First-principles data

| Crystal | Symmetry | System | Method | Remark | top zone-centre optical mode [cm-1] | measured |
|---|---|---|---|---|---|---|
| Ru4NiRh3P4 | P-43m | - | SevenNet-0 (machine-learned potential) | without LO-TO splitting | 344 | - |
| Ba2CaCl6 | P-62m | lattice fixed to that of Ba2SrCl6 | PBE0-1/3+SOC | without LO-TO splitting | 224 | - |
| Sr2NbO4 | I4/mmm | 5 GPa | r²SCAN | without LO-TO splitting | 675 | - |
| Sn5S2Se2Te | R3m | -2.4% (10-10) biaxial strain | PBEsol | without LO-TO splitting | 218 | - |
| Mg2PbSnSe4 | Pmm2 | - | PBEsol | without LO-TO splitting | 227 | - |
| Au3Sn2Pb | R32 | - | PBEsol | without LO-TO splitting | 155 | - |
| Ga2SeS | R3m | +0.5% [1-100] uniaxial strain | HSE06+D3(BJ) | without LO-TO splitting | 357 | unstrained GaSe0.5S0.5 (alloy, layered hexagonal, P63/mmc): highest zone-centre phonon 340 cm⁻¹ (Raman spectroscopy) |
| Fr2MoOI5 | I4mm | - | r²SCAN | not the ground state; without LO-TO splitting | 985 | - |
| Ge4SSe2Te | P4mm | - | PET-MAD-S 1.6 (machine-learned potential) | without LO-TO splitting | 260 | - |
| CdGaAlSSe3 | P1 | +1% (001) biaxial strain | HSE12 | without LO-TO splitting | 419 | - |
| CdHgZnTe3 | P3m1 | - | PET-MAD-S 1.6 (machine-learned potential) | without LO-TO splitting | 177 | - |
| KCoO2 | R-3m | - | PET-MAD-S 1.6+D3(BJ) (machine-learned potential) | without LO-TO splitting | 562 | - |
| TaRhNiAu | I-4m2 | - | optB88-vdW | without LO-TO splitting | 201 | - |
| Al3B2As5 | R3m | +2.4% equibiaxial strain in (10-10), other strain components zero | r²SCAN | without LO-TO splitting | 631 | - |
| B2Cl3I3 | Pm | 1.5 GPa | HSE06+D3 | without LO-TO splitting | 943 | - |
| LaPd2Si | R-3m | - | HSE06 | without LO-TO splitting | 292 | - |